Calculated properties

| Formula | Space group | System | Method | Result | experiment |
|---|---|---|---|---|---|
| Ca6As2PI3 | C2/m | - | PBEsol | mean electronic relative permittivity 6.470; mean linear thermal expansion coefficient at 300 K 19.43 10⁻⁶/K; mean Grüneisen parameter at 300 K 1.496; heat capacity at constant pressure at 300 K 293.5 J/(mol K); entropy at 298.15 K 463.1 J/(mol K); long-wavelength refractive index (mean over directions) 2.544 | - |
| HgV4O8 | I4/m | double counting: following, kelvin: 600 | PBEsol+DMFT at 600 K | magnetic ions' share of the states at the poorer edge of the gap by DMFT, taken as 0 if there is no gap or a wide band sets it 0.0 %; electronic heat capacity coefficient by DMFT 143 mJ/(mol K²) | - |
| CsLiBrCl | P4/nmm | - | PBEsol, quasi-harmonic to first order, at constant pressure, with the electrons' part, if any | heat capacity at constant pressure at 300 K by PBEsol 105.2 J/(mol K) | - |
| bcc W | - | - | PET-OMAD-S (machine-learned potential) | mean linear thermal expansion coefficient at 300 K 5.205 10⁻⁶/K; mean Grüneisen parameter at 300 K 1.829; heat capacity at constant pressure at 300 K 24.00 J/(mol K); entropy at 298.15 K 33.83 J/(mol K) | linear thermal expansion coefficient = 4.5 10⁻⁶/K (298 K, CRC Handbook value), Grüneisen parameter = 1.62 (bcc), heat capacity = 24.5 J/(mol K), standard entropy = 33.5 J/(mol K) (bcc, 298 K) |
| TaNb | Cmme | - | PBEsol with the coupling to phonons | Sommerfeld coefficient γ 13.63 mJ/(mol K²) | Nb0.5Ta0.5 (alloy, Im-3m): Sommerfeld coefficient = 6.3 mJ/(mol K²) |
| rutile GeO2 | - | - | PET-OMAD-S (machine-learned potential) | lowest optical phonon at the zone centre (negative if imaginary) 125.3 cm⁻¹; mean linear thermal expansion coefficient at 300 K 5.369 10⁻⁶/K; thermal expansion coefficient across the c axis at 300 K 6.976 10⁻⁶/K; thermal expansion coefficient along the c axis at 300 K 2.157 10⁻⁶/K; mean Grüneisen parameter at 300 K 1.162; heat capacity at constant pressure at 300 K 52.50 J/(mol K) | linear thermal expansion coefficient = 4.51 10⁻⁶/K (tetragonal, 300 K, directional average), linear thermal expansion coefficient = 7.01 10⁻⁶/K (tetragonal, in the basal plane, 300 K), linear thermal expansion coefficient = 1.61 10⁻⁶/K (tetragonal, along c, 300 K), Grüneisen parameter = 1.166 (rutile, 293 K, thermal, from Hill average bulk modulus, ultrasonic pulse), heat capacity = 50.166 J/(mol K) (tetragonal, 298 K) |
| Zr5Sb3Se | P63/mcm | - | a learned potential, harmonic, on a structure that the potential relaxed and DFT didn't | ratio of the lowest phonon gap's upper edge to its lower (1 if there is no gap) by a learned potential 1; zero-point energy by a learned potential 28.1 meV per atom; vibrational entropy at 298 K by a learned potential 317.7 J/(mol K) | - |
| Ti2Sn | P63/mmc | - | PBEsol | lowest optical phonon at the zone centre (negative if imaginary) 66.13 cm⁻¹; mean linear thermal expansion coefficient at 300 K 10.72 10⁻⁶/K; thermal expansion coefficient across the c axis at 300 K 8.791 10⁻⁶/K; thermal expansion coefficient along the c axis at 300 K 14.59 10⁻⁶/K; mean Grüneisen parameter at 300 K 1.805; heat capacity at constant pressure at 300 K 72.63 J/(mol K) | - |
| Rh | Fm-3m | at 10 GPa | PET-OMAD-S (machine-learned potential) | mean linear thermal expansion coefficient at 300 K 7.020 10⁻⁶/K; mean Grüneisen parameter at 300 K 2.549; heat capacity at constant pressure at 300 K 23.51 J/(mol K); entropy at 298.15 K 28.04 J/(mol K) | Rh (close-packed, Fm-3m) at ambient pressure: Grüneisen parameter = 2.3; Rh (fcc, Fm-3m) at ambient pressure: linear thermal expansion coefficient = 8.3 10⁻⁶/K (293 to 373 K), heat capacity = 24.9 J/(mol K) (293 K), standard entropy = 31.6 J/(mol K) (298 K) |
| ordered Si0.5Ge0.5O2 | I41md | - | PET-OMAD-S (machine-learned potential) | mean linear thermal expansion coefficient at 300 K 5.517 10⁻⁶/K; mean Grüneisen parameter at 300 K 1.325; heat capacity at constant pressure at 300 K 48.03 J/(mol K); entropy at 298.15 K 33.93 J/(mol K) | - |
| AlP | I-4m2 | - | PBEsol | mean linear thermal expansion coefficient at 300 K 2.892 10⁻⁶/K; mean Grüneisen parameter at 300 K 0.450; heat capacity at constant pressure at 300 K 41.30 J/(mol K); entropy at 298.15 K 42.48 J/(mol K) | AlP (F-43m): heat capacity = 42.04 J/(mol K) (298.15 K); AlP (zinc blende, F-43m): linear thermal expansion coefficient = 4.5 10⁻⁶/K; AlP (zincblende, F-43m): standard entropy = 47.3 J/(mol K) (298.15 K) |
| In2AlAs3 | I-4m2 | - | PET-OMAD-S (machine-learned potential) | lowest optical phonon at the zone centre (negative if imaginary) 49.83 cm⁻¹; mean linear thermal expansion coefficient at 300 K 6.231 10⁻⁶/K; mean Grüneisen parameter at 300 K 0.731; heat capacity at constant pressure at 300 K 140.46 J/(mol K); entropy at 298.15 K 215.10 J/(mol K) | - |
| BaMgSi | Pnma | - | r2SCAN, harmonic | vibrational entropy at 298 K by r2SCAN 106.5 J/(mol K); lowest phonon among the waves that double the cell (negative if imaginary) by r2SCAN 42 cm⁻¹; highest phonon at Γ without the LO shift by r2SCAN 265 cm⁻¹; mean phonon frequency by r2SCAN 160 cm⁻¹; zero-point energy by r2SCAN 29.7 meV per atom; most imaginary phonon (negative, or 0 if there is none) by r2SCAN 0 cm⁻¹ | - |
| LiPd2Sn | Fm-3m | - | LDA | lowest optical phonon at the zone centre (negative if imaginary) 122.9 cm⁻¹; mean linear thermal expansion coefficient at 300 K 12.92 10⁻⁶/K; mean Grüneisen parameter at 300 K 2.070; heat capacity at constant pressure at 300 K 95.28 J/(mol K); entropy at 298.15 K 138.68 J/(mol K) | - |
| KZnP | P63/mmc | - | PET-OMAD-S (machine-learned potential) | lowest optical phonon at the zone centre (negative if imaginary) 56.83 cm⁻¹; mean linear thermal expansion coefficient at 300 K 18.12 10⁻⁶/K; thermal expansion coefficient across the c axis at 300 K 29.74 10⁻⁶/K; thermal expansion coefficient along the c axis at 300 K -5.127 10⁻⁶/K; mean Grüneisen parameter at 300 K 1.079; heat capacity at constant pressure at 300 K 71.28 J/(mol K) | - |
| Tl2AgCuI4 | I-42m | element: Cu | PET-MAD, harmonic (on a structure that the potential relaxed and DFT didn't) | ratio of the lowest phonon gap's upper edge to its lower (1 if there is no gap) by a learned potential 1; zero-point energy by a learned potential 11.3 meV per atom; vibrational entropy at 298 K by a learned potential 477.6 J/(mol K); harmonic heat capacity at 298 K by a learned potential 197.6 J/(mol K); mean frequency of Cu's vibrations by a learned potential 77 cm⁻¹; root-mean-square displacement of Cu along one axis at 298 K by a learned potential 0.221 Å | - |
| LiScAl6 | Fm-3m | - | PET-OMAD-S (machine-learned potential) | mean linear thermal expansion coefficient at 300 K 15.74 10⁻⁶/K; mean Grüneisen parameter at 300 K 1.518; heat capacity at constant pressure at 300 K 182.08 J/(mol K); entropy at 298.15 K 192.32 J/(mol K) | - |
| CsCaLaTe3 | Cmcm | element: Cs | a learned potential, harmonic, on a structure that the potential relaxed and DFT didn't | ratio of the lowest phonon gap's upper edge to its lower (1 if there is no gap) by a learned potential 1.38; zero-point energy by a learned potential 18.1 meV per atom; vibrational entropy at 298 K by a learned potential 297.0 J/(mol K); mean frequency of Cs's vibrations by a learned potential 44 cm⁻¹; root-mean-square displacement of Cs along one axis at 298 K by a learned potential 0.217 Å | - |
| NaAu4Al4 | I422 | element: Na | a learned potential, harmonic, on a structure that the potential relaxed and DFT didn't | ratio of the lowest phonon gap's upper edge to its lower (1 if there is no gap) by a learned potential 1.44; zero-point energy by a learned potential 32.5 meV per atom; vibrational entropy at 298 K by a learned potential 323.1 J/(mol K); mean frequency of Na's vibrations by a learned potential 89 cm⁻¹; root-mean-square displacement of Na along one axis at 298 K by a learned potential 0.243 Å | - |
| Ta | Im-3m | - | PET-OMAD-S (machine-learned potential) | mean linear thermal expansion coefficient at 300 K 7.894 10⁻⁶/K; mean Grüneisen parameter at 300 K 1.836; heat capacity at constant pressure at 300 K 24.65 J/(mol K); entropy at 298.15 K 43.20 J/(mol K) | linear thermal expansion coefficient = 6.6 10⁻⁶/K (293 K, selected literature value), Grüneisen parameter = 1.7 (bcc), heat capacity = 25.3 J/(mol K) (293 K), standard entropy = 9.9 cal/(mol K) (bcc) |
| Cs3RbPd2C4 | Cm | - | PBEsol | mean linear thermal expansion coefficient at 300 K 20.31 10⁻⁶/K; mean Grüneisen parameter at 300 K 1.198; heat capacity at constant pressure at 300 K 216.2 J/(mol K); entropy at 298.15 K 381.5 J/(mol K) | - |
| Ir3RhAl4 | Im-3m | - | PET-OMAD-S (machine-learned potential) | mean linear thermal expansion coefficient at 300 K 8.593 10⁻⁶/K; mean Grüneisen parameter at 300 K 2.024; heat capacity at constant pressure at 300 K 181.12 J/(mol K); entropy at 298.15 K 213.84 J/(mol K) | - |
| half-Heusler LiZnP | - | at 6 GPa | PBEsol | lowest optical phonon at the zone centre (negative if imaginary) 268.4 cm⁻¹; mean linear thermal expansion coefficient at 300 K 10.54 10⁻⁶/K; mean Grüneisen parameter at 300 K 1.221; heat capacity at constant pressure at 300 K 63.78 J/(mol K); entropy at 298.15 K 67.50 J/(mol K) | - |
| KPd2Si2 | I4/mmm | - | PBEsol, quasi-harmonic to first order, at constant pressure, with the electrons' part, if any | heat capacity at constant pressure at 300 K by PBEsol 121.0 J/(mol K) | - |